Calculated properties

Crystal	Symmetry	measured	Functional	Remark	Result
Pnma MoO3(100) on P-1 CaGe2O5(100)	-	-	r²SCAN+rVV10 with HSE06 band edges	-	valence band offset E$_v$(MoO$_3$) − E$_v$(CaGe$_2$O$_5$) -0.942 eV; conduction band offset E$_c$(MoO$_3$) − E$_c$(CaGe$_2$O$_5$) -2.41 eV
MgCu2-type SrAl2	Fd-3m	-	r2SCAN	-	density of states at the Fermi energy 0.44 per eV per atom
HfPtAl	P-62m	-	r2SCAN	doubtful: the cells may differ in a second way, such as a distortion that only some of them made, so their differences needn't come from the stated change	unit-cell edge length a 7.090 Å; lattice parameter c 3.583 Å; average nearest-neighbor distance 2.668 Å; mean bond length at the Hf site for 11-fold coordination 2.944 Å
amorphous Ta57Hf36Si7 oxide	-	-	r²SCAN+rVV10	a learned potential made the glass	Cahill-Watson-Pohl minimum thermal conductivity at T = 300 K 0.80 W/m·K; Cahill minimum lattice thermal conductivity κ$_{min}$ at high temperature 0.87 W/m·K; longitudinal sound velocity 4.29 km/s; shear wave velocity 2.29 km/s
MnInSn2Se5	Cmc21	-	r²SCAN+rVV10	-	ρλ along the worst axis 837 ×10⁻¹⁶ Ω m²; charge-current spin polarization P$_j$ 97 %
As$_6$BaCo$_{10}$	Pnma, no. 62	-	r2SCAN	-	nearest-neighbour bond length d(Co–As) 2.23 Å; nearest-neighbour bond length d(Ba–As) 3.25 Å
Rh	-	volume = 13.75 Å³/atom (diffraction), density = 12.4 g/cm³ (fcc, 293 K), bulk modulus = 282 GPa (fcc)	r2SCAN	-	relative volume increase due to zero-point motion 0.33 % of volume; equilibrium volume at 300 K 13.83 Å3/atom; density at 300 K 12.35 g/cm^3; bulk modulus without zero-point or thermal effects 280 GPa; incompressibility at 0 K 276 GPa; incompressibility at 300 K 270 GPa
BTaW	Cmcm, no. 63	-	r2SCAN	-	elastic stiffness C11 536 GPa; elastic stiffness C12 185 GPa; elastic stiffness C13 188 GPa; elastic stiffness C22 578 GPa; elastic stiffness C23 179 GPa; elastic stiffness C33 560 GPa